Calculated properties

Task: estimate the r2SCAN result for Cr3Si-type Nb3Sb (remark: metallic, and in good metals electrons carry most of the heat).
Answer: electronic thermal conductivity κ_e at room temperature estimated using the Wiedemann-Franz law 11 W m-1 K-1, Pugh's ratio B/G 2.08, longitudinal sound velocity 5.73 km/s, shear-wave speed c_s 3.10 km/s, mean sound speed 3.46 km/s, Debye temperature (Θ_D) 390 K and minimum phonon thermal conductivity 0.95 W m-1 K-1
As measured, it has a Debye temperature of 345 K (by calorimetry).

Task: estimate the r2SCAN result for C15 Fe2Sc (remark: metallic, and in good metals electrons carry most of the heat).
Answer: Wiedemann–Franz estimate of the electron thermal conductivity in PBEsol at room temperature 35 W m-1 K-1, Pugh's ratio B/G 1.73, longitudinal sound velocity 5.79 km/s, shear-wave speed c_s 3.31 km/s, mean sound speed 3.68 km/s, Debye temperature (Θ_D) 448 K and minimum phonon thermal conductivity 1.2 W m-1 K-1